Within r²SCAN+rVV10 with HSE06 band edges, t-ZrO₂(101) on top of trigonal Mg₃Nb₆O₁₁(10-10) is found to have a valence band step from Mg₃Nb₆O₁₁ to ZrO₂ of -3.81 eV and a conduction band step from Mg₃Nb₆O₁₁ to ZrO₂ of 0.703 eV.

Within DFT-PBEsol, FeSi-type RuSi in P213 (-1% uniaxial strain along [110]) (remark: without LO-TO splitting) is found to have a maximum zone-center phonon frequency (no LO-TO splitting) of 451 1/cm.

Within DFT-r2SCAN, Nb₄GeB₂P in P-6m2, no. 187 is found to have a lightness in the CIE L*a*b* color space of 76, a CIE 1976 a* coordinate of 3, a b* (CIELAB color) of 5 and a chroma in the CIE L*a*b* colour space of 6.

A neutral silicon vacancy in PtHfSi in Pnma, no. 62 (Si-rich) was studied in DFT-r2SCAN, where its unrelaxed E_form equals 3.17 eV and its Δμ_tot equals 0.0 μB.

OsSi4As4 in P1 was studied in DFT-r2SCAN, where its mean Bader charge on osmium atoms equals -0.69 e, its mean Bader charge on silicon atoms equals 1.16 e and its mean Bader charge on arsenic atoms equals -0.99 e.

Within DFT-PBEsol, CuCaC₂ in Amm2, no. 38 is found to have an atomic volume of 13 Å³ per atom.

Within r²SCAN+U, orthorhombic CrNdO₃ is found to have a vibrational Helmholtz energy A_vib at 50 K of 66 meV per atom, a vibrational Helmholtz energy A_vib at 100 K of 64 meV per atom, a vibrational Helmholtz energy A_vib at 200 K of 56 meV per atom, a vibrational Helmholtz energy A_vib at 298 K of 40 meV per atom, a vibrational Helmholtz energy A_vib at 600 K of -44 meV per atom and a vibrational Helmholtz energy A_vib at 1000 K of -212 meV per atom.

Within DFT (LDA), a substitutional fluorine impurity at the oxygen site (1-fold site) in MoVO₅ in P4/n, no. 85 (10% F) is found to have a calculated ε(lowest unoccupied) − ε(highest occupied) of 0.000 eV.

A (10-13) slab of ZnSbAsO₆ in P-31c, no. 163 (top layer a half-occupied layer of O, then O, As, O, Zn, O, As, O, 2 O and SbO₂, from the bulk band edges) was studied in DFT-r2SCAN, where its E_vac − E_CBM equals 6.0 eV.

Co3AuSb12 in R-3 was studied in DFT-HSE06, where its calculated spin-resolved band gap (one channel) equals 0.69 eV.

Within DFT-r2SCAN, Ti3CoTe in P21/m is found to have a J_s of 0.073 T and an electron spin polarisation at ε_F of -15 %.

HfPd4Au3 in P4/mmm was studied in DFT-r2SCAN, where its N(E_F) equals 0.21 per eV per atom.

AlHf₃B₈ in P6/mmm, no. 191 was studied in DFT-r2SCAN, where its density of states at the Fermi energy including spin-orbit interaction equals 0.13 per eV per atom and its atomization energy per atom with SOC equals 6.70 eV/atom.

MoZr₄HfN₆ in P3m1, no. 156 was studied in DFT-PBEsol, where its electronic DOS in a window of about ±0.4 eV centered on the Fermi energy equals 0.399 states/eV per atom.

MoMn4Al in F-43m was studied in DFT-r2SCAN, where its mean Bader charge on molybdenum atoms equals -0.07 e, its mean Bader charge on manganese atoms equals -0.24 e and its mean Bader charge on aluminum atoms equals 1.03 e.

ScAuO₂ in R-3m, no. 166 (at 600 K) was studied in DFT-r2SCAN, where its phononic part of the thermal conductivity equals 7.6 W/(m K), its isotope-pure lattice thermal conductivity (LTC) equals 7.6 W/(m K), its polycrystalline lattice thermal conductivity (100 nm grain size) equals 5.9 W/(m K), its thermal diffusivity of the lattice equals 2.7 mm²/s, its isochoric volumetric heat capacity equals 2.82 MJ/(m³ K) and its anharmonic phonon linewidth as a percentage of phonon frequency (weighted by heat capacity) equals 4.2.

Within r²SCAN+rVV10 with HSE06 band edges, Ca on In's site in zinc-blende InP in F-43m is found to have an ε(0/-1) − E_v of 0.09 eV and an E_c − ε(0/-1) of 1.33 eV.

Sn₂Pd₉Ba₃ in Immm, no. 71 was studied in DFT-r2SCAN, where its imaginary part of the interband dielectric function at 3 eV equals 10 and its imaginary part of the interband dielectric function at 5 eV equals 4.6.

Within DFT-r2SCAN, Pd₁₂MnMg₃ in P4/mmm, no. 123 is found to have a manganese 3d occupation number per atom of 5.4, an occupied Mn 3d band center relative to the Fermi level of -2.99 eV, a palladium 4d occupation number per atom of 9.4 and an occupied Pd 4d band center relative to the Fermi level of -2.61 eV.

Th₆As₂P₃S in C2/m, no. 12 was studied in r²SCAN+rVV10, where its ΔE_f equals -1.8 eV/atom.

Zr6GeP2 in P-62m was studied in BEEF-vdW (remark: doubtful: it includes the strain energy of another functional's geometry), where its ΔE_f equals -0.9 eV/atom.

Within DFT-HSE06, a substitutional phosphorus impurity at the oxygen site (site 2 of 4) in CaTe₃O₈ in C2/c, no. 15 (1 in 16) is found to have a cell length a of 13.06 angstrom, a lattice parameter b of 5.827 angstrom, a c-axis lattice parameter of 11.39 angstrom, an average distance from the dopant atom to the nearest neighboring atom of 1.600 angstrom and a change in average atomic volume of 10.65 %.

Within DFT-r2SCAN, Cl interstitial at the Mo(110)/4H-SiC(0001) interface (1.22×10¹⁴ per cm²) (remark: another sort of site lies lower; the cell has a built-in field; an idealized interface; this method failed its lab check on Si and Ge) is found to have an n-type SBH of 1.32 eV and a Schottky barrier height to p-type material, φ_Bp of 1.28 eV.

Within DFT (LDA), AgSbS16F6 in C2/c (at 1 GPa) is found to have an atomic volume of 19 Å³ per atom. In experiments on AgSbS16F6 (C2/c) at ambient pressure, the volume is 21.92 Å³/atom (diffraction).

Ni₉Cr₂Ti in P4/mmm, no. 123 was studied in r²SCAN + SOC, where its spin magnetisation equals 0.39 T.

In₂Pt in Fm-3m, no. 225 (+1.5% shear strain between [110] and [001]) was studied in SevenNet-l3i5 (machine-learned potential) (remark: without LO-TO splitting), where its maximum zone-center phonon frequency (no LO-TO splitting) equals 119 1/cm.

FeCaP₂O₇ in P-1, no. 2 was studied in r²SCAN+U, where its vibrational Helmholtz energy A_vib at 50 K equals 89 meV per atom, its vibrational Helmholtz energy A_vib at 100 K equals 88 meV per atom, its vibrational Helmholtz energy A_vib at 200 K equals 80 meV per atom, its vibrational Helmholtz energy A_vib at 298 K equals 66 meV per atom, its vibrational Helmholtz energy A_vib at 600 K equals -10 meV per atom and its vibrational Helmholtz energy A_vib at 1000 K equals -161 meV per atom.

Bi₄La₈AsTe₃ in R-3m, no. 166 was studied in r²SCAN+rVV10, where its NN La–As separation equals 3.15 angstrom, its NN La–Bi separation equals 3.24 angstrom and its NN La–Te separation equals 3.26 angstrom.

PbGaO₄B in Pnma, no. 62 (at 600 K) was studied in DFT-r2SCAN, where its frequency below which phonons contribute 50% of κ_L in 100 nm grains equals 50 1/cm and its frequency below which phonons contribute 90% of κ_L in 100 nm grains equals 309 1/cm.

Within HISS, a (010) slab of IrYGe in Pnma, no. 62 (6.4 Å film) is found to have an electronic DOS in a window of about ±0.2 eV centered on the Fermi energy of 0.386 states/eV per atom.

AlGa₃N₄ in Pm, no. 6 was studied in DFT-r2SCAN, where its pressure coefficient of the band gap dE_g/dP equals 35.9 meV/GPa, its calculated volumetric deformation potential of the energy gap equals -7.22 eV, its calculated dE_g^dir/d ln V equals -7.22 eV and its bulk modulus equals 201 GPa.

Hf₃Y₄O₁₂ in P-1, no. 2 was studied in DFT-r2SCAN, where its energy above the convex hull equals 10 meV per atom, its cohesive energy per atom equals 7.53 eV/atom, its density equals 7.26 g cm⁻³ and its formation energy E_f calculated with spin–orbit coupling (SOC) equals -3.863 eV/atom.